Calculated properties

According to DFT-r2SCAN, Ag2BrCl (Cmmm) (on the lattice of Na2BrCl) (remark: without LO-TO splitting) has a highest Γ-point phonon frequency of 162 cm-1.
According to r²SCAN with HSE06 band edges, iron at the scandium position (Fe_{Sc}) in ScAlN2 (Pmc21) has an E_ZPL (hole capture, initial charge -1) of 2.97 eV, a reorganization energy for hole capture by the q = -1 defect of 0.57 eV, an average vibrational quantum for hole capture by a center of charge -1 of 73 meV, a lower bound on the HR factor for hole capture at charge -1 of 7.9, a classical barrier height E_b for nonradiative h⁺ capture at q = -1 of 2.50 eV and an emission peak energy for radiative hole capture in charge state -1 of 2.40 eV.
According to r²SCAN+rVV10, ScSe2S (Cmcm) has a Sc 3d partial density of states at the Fermi level per eV per Sc atom of 0.026, a Se 4p partial density of states at the Fermi level per eV per Se atom of 0.22 and a S 3p partial density of states at the Fermi level per eV per S atom of 0.022.
According to DFT-HSE06, YbReO3 (Pnma) has a theoretical electronic band gap of 1.18 eV.
At the r²SCAN + SOC level, ZrHTeCl (R3m) shows a SOC-induced valence-band spin splitting of 160 meV and a SOC-induced conduction-band spin splitting of 51 meV.
According to r²SCAN+rVV10, P212121 BaGeO3(001)/P63/mmc WSe2(0001) has a work of separation of 0.332 J/m2, a shortest distance across the interface of 3.05 angstrom and a potential step due to the interface dipole of -0.301 eV.
According to DFT-r2SCAN, BaLa2Se3 (P-3m1) (+3.6% shear, axes [11-20] and [0001]) has an average distance from each atom to its closest neighbor of 3.059 angstrom, a min. La–1NN distance of 3.014 angstrom and a maximum first-shell bond length around lanthanum of 3.142 angstrom.
According to DFT-r2SCAN, Mg2AgAu4Al (R-3m) has a V_zz(Al) of -0.73 ×10²¹ V/m², an EFG asymmetry parameter η at the Al site of 0.00, a magnitude of the Al quadrupole coupling constant of 2.57 MHz and a highest Al NQR frequency of 0.771 MHz.
At the r²SCAN+U level, alpha-cobaltous sulfate (600 K) shows an ω at 50% κ_ph accumulation of 89 cm-1 and an ω at 90% κ_ph accumulation of 253 cm-1.
According to r²SCAN + SOC, BaZnAsH (P3m1) has a SOC-induced valence-band spin splitting of 19 meV, a SOC-induced conduction-band spin splitting of 0.00 meV and a CB spin-splitting coefficient α of 0.14 eV Å.
According to r²SCAN+rVV10 shifted to the HSE06 gap, K3Dy3PaS8 (R-3m) has a static index of refraction (electronic only) of 2.11, an optical permittivity ε_opt of 4.44, a refractive index at 589 nm of 2.23, a long-wavelength refractive-index anisotropy of 0.145, a birefringence at 589 nm of 0.246 and a direct optical absorption onset E_onset at 1 μm⁻¹ of 2.01 eV.
According to DFT-HSE06, the Ba2Sr2P2O (100) surface (I4/mmm) (thickness t = 9.6 Å) (remark: doubtful: it includes the strain energy of another functional's geometry) has a specific surface energy of 0.66 J/m2.
At the rSCAN level, RbKNaAs (P63mc) shows an E_form of -0.45 eV atom⁻¹.
At the r²SCAN+rVV10 level, Ni3AgAs3 (P3m1) shows a theoretical density of 7.99 g/cm^3, an energy above the convex hull of competing phases of 165 meV per atom, a cohesive energy (E_coh) of 3.98 eV atom⁻¹ and a total density of states (TDOS) at E_F of 0.48 per eV per atom.
According to DFT-r2SCAN, RbCoTiSe3 (P21/m) has a spacing between the uppermost valence band and the next one of like spin of 0.13 eV.
According to r²SCAN+rVV10, Ba2AuS3 (Immm) has a Ba 5d partial density of states at the Fermi level per eV per Ba atom of 0.014, an Au 5d partial density of states at the Fermi level per eV per Au atom of 0.11 and a S 3p partial density of states at the Fermi level per eV per S atom of 0.083.
At the r²SCAN+rVV10 level, C5H2F4N2 (P21/c) shows a 2p orbital population per C atom (occupied states) of 2.2, an occupied C 2p band centre relative to the VBM of -6.34 eV, a 1s orbital population per H atom (occupied states) of 0.5, an occupied H 1s band centre relative to the VBM of -7.91 eV, a 2p orbital population per N atom (occupied states) of 3.9 and an occupied N 2p band centre relative to the VBM of -5.12 eV.
According to DFT-r2SCAN, NiRuCuSi (F-43m) has a reflectance at 450 nm of 44 %, a reflectance at 550 nm of 49 %, a reflectance at 633 nm of 57 % and a reflectance at 650 nm of 58 %.
At the r²SCAN with HSE06 band edges level, W on Nb's site in NbSbO4 (Pna21) (remark: further charges may be stable) shows an E_ZPL (hole capture, initial charge 0) of 2.90 eV, a reorganization energy for hole capture by the q = 0 defect of 0.61 eV, an average vibrational quantum for hole capture by a center of charge 0 of 79 meV, a lower bound on the HR factor for hole capture at charge 0 of 7.8 and an emission peak energy for radiative hole capture in charge state 0 of 2.29 eV.
At the DFT-r2SCAN level, the 151Eu Mössbauer effect in Eu3Ta2N6 (I4/mmm) shows an average isomer shift relative to EuF3 of -5.3 mm/s.
At the TASK level, selenium at the zinc position (Se_{Zn}) (site 1 of 8) in zinc monosulfide (P3m1) (1 out of 24) shows a theoretical largest gap near E_F of 1.828 eV and a theoretical energy gap between occupied and unoccupied states of 1.828 eV. Experimentally, undoped ZnS (phase not stated) has a band gap of 3.67 eV (bulk).
At the r²SCAN+rVV10 level, a-Nb–Ti–Ta–O (17.2 at.% Nb, 11.2 at.% Ti, 1.8 at.% Ta and 69.8 at.% O) (remark: a learned potential made the glass; this method failed its lab check; its conductivities tend to be low) shows a thermal conductivity (Allen-Feldman, 300 K) of 0.905 W/m-K and a thermal diffusivity at 300 K of 0.387 mm²/s.
At the DFT-r2SCAN level, Cu2MgSiSe4 (I-42m) shows a rate of change of the band gap with pressure of 71.3 meV/GPa, a theoretical band-gap deformation potential dE_g/d ln V of -4.73 eV, a theoretical derivative of the smallest direct gap with respect to ln V of -4.73 eV and a bulk modulus of 66.4 GPa.
According to DFT-r2SCAN, LaPt2SnSi (P4/nmm) has a Fermi-level DOS including spin-orbit effects of 0.53 per eV per atom.
At the RPBE level, Pd5S (I4/m) (remark: on (001)) shows an E_pzc from RPBE of -0.01 V and a double-layer capacitance (RPBE) of 14.0 μF/cm².
According to DFT-r2SCAN, OsSbS (P21/c) (remark: without LO-TO splitting) has a highest Γ-point phonon frequency of 430 cm-1.
According to DFT-HSE06, Cd2Zn3O5 (Cm) (+1.2% uniaxial strain along [100]) has a lowest zone-centre optic mode frequency (negative when imaginary) of 64.59 cm-1.
According to r²SCAN+rVV10, Te (C2/m) has a 5s orbital population per Te atom (occupied states) of 1.9, a barycentre of the filled part of the Te 5s band referenced to the Fermi energy of -11.58 eV, a 5p orbital population per Te atom (occupied states) of 4.0 and a barycentre of the filled part of the Te 5p band referenced to the Fermi energy of -3.35 eV.
At the rVV10 level, GaCl2Br (C2/m) shows a lowest zone-centre optic mode frequency (negative when imaginary) of 31.63 cm-1.
At the DFT-r2SCAN level, Ag(BF4)F (P4/n) shows a largest atomic magnetic moment of 0.39 μB, a μ_0M of 0.00 T and a FM stabilisation energy against the most favourable competing order of -34 meV per magnetic atom.
According to DD-RSH-CAM, a vacancy on the fluorine sublattice (V_{F}) in Sb3O4F (P21/c) (remark: further charges may be stable) has a trap level E_t − E_v (+1/-1) of 3.47 eV and a trap depth E_c − E_t (+1/-1) of 1.46 eV.
According to GFN1-xTB (tight binding), 27R-carborundum (under biaxial strain of -1.6% in the (0001) plane) has a V/N of 11.0 Å^3/atom. When unstrained SiC (27-layer polytype, R3m) is measured, the volume is 10.34 Å³/atom (diffraction).